Calculated properties

SrSn3Se4 (Pm) was studied in DFT-r2SCAN, where its powder d equals 77.1 pm/V, its largest d with pump and harmonic polarised alike equals 103 pm/V and its Miller ratio equals 0.041 pm/V.

Within DFT-r2SCAN, the (101) surface plane of chalcopyrite CdGeP2 (top layer half a plane of P, then Cd) is found to have an empty surface states below conduction bottom of 0.48 eV and a tensile surface stress averaged over directions of 2.5 N/m.

Within r2SCAN+rVV10, C12H12Cl4N2O2U (P-1) is found to have a calculated least direct gap of 2.45 eV and a calculated band gap with spin-orbit coupling of 2.24 eV.

geversite (PtSb2) was studied in DFT-r2SCAN, where its formation energy equals -0.5 eV per atom. As measured, it has a formation enthalpy of -159.6 kJ/mol, or -0.5514 eV/atom (powder, high-temperature direct synthesis calorimetry).

K4ZnW3O12 (P-1) was studied in DFT-r2SCAN, where its calculated least direct gap slope with log volume equals 1.37 eV and its hydrostatic bulk modulus equals 29.9 GPa.

Within DFT-PBEsol, Mg2Cd2S3Se (R3m) is found to have an electron effective mass of 0.16 electron masses.

Within DFT-r2SCAN, CaYRu2Si2 (P4mm) is found to have a nearest neighbours (Ru–Si) of 2.41 Å, a nearest neighbours (Y–Ru) of 2.93 Å and a nearest neighbours (Ca–Ru) of 3.01 Å.

Mo2RhCo (Pmmm) (under uniaxial strain of +3.6% in the [001] direction, other dimensions fixed) was studied in DFT-HSE06, where its lowest optical phonon at the zone centre (negative if imaginary) equals 133.0 cm⁻¹.

Within DFT-PBEsol, the point defect Mn_Hf in ordered Hf0.5Ti0.5Rh3 (P4/mmm) (1 of 4 replaced) (remark: doubtful) is found to have a net spin moment of the cell of 1.302 μB.

the Ge (110)/Bi2Al4O9 (100) heterojunction was studied in r2SCAN+rVV10 with HSE06 band edges, where its valence offset (film less substrate) equals 2.76 eV and its conduction offset (film less substrate) equals -0.43 eV.

Within r2SCAN+U+rVV10, Rb4CoBr6 (Cc) is found to have a nearest neighbours (Co–Br) of 2.38 Å and a nearest neighbours (Rb–Br) of 3.26 Å.

Sc6V24C25 (Cm) was studied in DFT-r2SCAN, where its shear modulus equals 161 GPa and its Young's modulus equals 389 GPa.